Comparing methods with experiment: formation energy

### tetragonal MoSi2
| source | value | notes |
|---|---|---|
| PBE0 | -0.572 eV/atom | calculated |
| HSE06 | -0.553 eV/atom | calculated |
| PBE+D3 | -0.627 eV/atom | calculated |
| PBEsol | -0.604 eV/atom | calculated |
| rVV10 | -0.344 eV/atom | calculated |
| lab | -31.48 kcal/mol, or -0.455 eV/atom | formation enthalpy, 298 K |
| lab | -132 kJ/mol, or -0.456 eV/atom | formation enthalpy |
| lab | -137 kJ/mol, or -0.474 eV per atom | formation enthalpy, at 298 K, by combustion calorimetry |

### monoclinic B2S3 (P21/c)
| source | value | notes |
|---|---|---|
| r2SCAN | -0.494 eV/atom | calculated |
| PBEsol | -0.388 eV/atom | calculated |
| LDA | -0.378 eV/atom | calculated |
| HSE06 | -0.473 eV/atom | calculated |
| PBE0 | -0.472 eV/atom | calculated |
| lab | -252.3 kJ/mol, or -0.523 eV/atom | formation enthalpy, monoclinic, 298 K |
| lab | -60.4 kcal/mol, or -0.524 eV/atom | formation enthalpy, 298.15 K, crystalline |

### Pr2O2S (P-3m1)
| source | value | notes |
|---|---|---|
| MACE-MPA-0 (machine-learned potential) | -3.152 eV/atom | calculated |
| r2SCAN | -3.328 eV/atom | calculated |
| r2SCAN+D4 | -3.567 eV/atom | calculated |
| r2SCAN+rVV10 | -3.398 eV/atom | calculated |
| PBEsol | -3.142 eV/atom | calculated |
| lab | -1743 kJ/mol, or -3.612 eV/atom | formation enthalpy, powder, average of compiled experimental values |

### cordierite (Mg2Al4Si5O18)
| source | value | notes |
|---|---|---|
| r2SCAN | -3.14 eV/atom | calculated |
| lab | -2177 kcal/mol, or -3.255 eV/atom | formation enthalpy, cordierite, 298 K |
| lab | -9134.5 kJ/mol, or -3.2646 eV/atom | formation enthalpy, cordierite, 298.15 K |

### rhombohedral V2O3
| source | value | notes |
|---|---|---|
| LDA | -2.643 eV/atom | calculated |
| PBEsol | -2.401 eV/atom | calculated |
| lab | -1229 kJ/mol, or -2.548 eV/atom | formation enthalpy, corundum |
| lab | -1230 kJ/mol, or -2.55 eV/atom | formation enthalpy, 298 K |
| lab | -1238 kJ/mol, or -2.566 eV/atom | formation enthalpy, Al2O3 type |
| lab | -296 kcal/mol, or -2.57 eV/atom | formation enthalpy, 298 K |

### B33 HfPt
| source | value | notes |
|---|---|---|
| HSE06 | -1.278 eV/atom | calculated |
| PBEsol | -1.113 eV/atom | calculated |
| LDA | -1.128 eV/atom | calculated |
| r2SCAN | -1.221 eV/atom | calculated |
| PBE | -1.117 eV/atom | calculated |
| lab | -226 kJ/mol, or -1.171 eV/atom | formation enthalpy, experimental value quoted from Gachon et al. |

### Ni3Ti-type ZrPd3
| source | value | notes |
|---|---|---|
| HSE06 | -0.968 eV/atom | calculated |
| r2SCAN | -0.847 eV/atom | calculated |
| PBE0 | -0.995 eV/atom | calculated |
| PBE | -0.83 eV/atom | calculated |
| rVV10 | -0.808 eV/atom | calculated |
| lab | -337.6 kJ/mol, or -0.8747 eV/atom | formation enthalpy, powder, direct synthesis calorimetry |
| lab | -338 kJ/mol, or -0.875 eV per atom | formation enthalpy |

### NiSO4 (Cmcm)
| source | value | notes |
|---|---|---|
| LDA | -1.4 eV/atom | calculated |
| HSE06 | -1.499 eV/atom | calculated |
| PBEsol | -1.185 eV/atom | calculated |
| r2SCAN | -1.41 eV/atom | calculated |
| PBE0 | -1.506 eV/atom | calculated |
| lab | -873 kJ/mol, or -1.508 eV/atom | formation enthalpy, powder, 298.15 K, calorimetry |

### vacancy-ordered double perovskite Rb2WCl6 (Fm-3m)
| source | value | notes |
|---|---|---|
| PBEsol | -1.409 eV/atom | calculated |
| PET-MAD-S 1.6 (machine-learned potential) | -1.599 eV/atom | calculated |
| PET-OMAD-S (machine-learned potential) | -1.389 eV/atom | calculated |
| r2SCAN | -1.583 eV/atom | calculated |
| LDA | -1.576 eV/atom | calculated |
| lab | -1429 kJ/mol, or -1.646 eV/atom | formation enthalpy, single crystal, 298 K |
| lab | -1430 kJ/mol, or -1.647 eV/atom | formation enthalpy, 298 K, combustion calorimetry |

### C6O2Cl4 (P21/c)
| source | value | notes |
|---|---|---|
| r2SCAN+D4 | -0.243 eV/atom | calculated |
| lab | -298 kJ/mol, or -0.2574 eV/atom | formation enthalpy, quoted from the NIST WebBook |

### LaNi3 (R-3m)
| source | value | notes |
|---|---|---|
| PBEsol | -0.319 eV/atom | calculated |
| r2SCAN | -0.257 eV/atom | calculated |
| PBE | -0.318 eV/atom | calculated |
| r2SCAN+rVV10 | -0.26 eV/atom | calculated |
| lab | -84.1 kJ/mol, or -0.218 eV/atom | formation enthalpy |

### SeCl4 (C2/c)
| source | value | notes |
|---|---|---|
| MACE-MPA-0 (a learned potential that was trained on PBE), at its own relaxed structure and not DFT's | -0.349 eV/atom | calculated |
| PBEsol | -0.443 eV/atom | calculated |
| r2SCAN | -0.445 eV/atom | calculated |
| rev-vdW-DF2 | -0.512 eV/atom | calculated |
| r2SCAN-L | -0.431 eV/atom | calculated |
| lab | -46.2 kcal/mol, or -0.401 eV/atom | formation enthalpy |
| lab | -192.9 kJ/mol, or -0.3999 eV/atom | formation enthalpy, 298 K |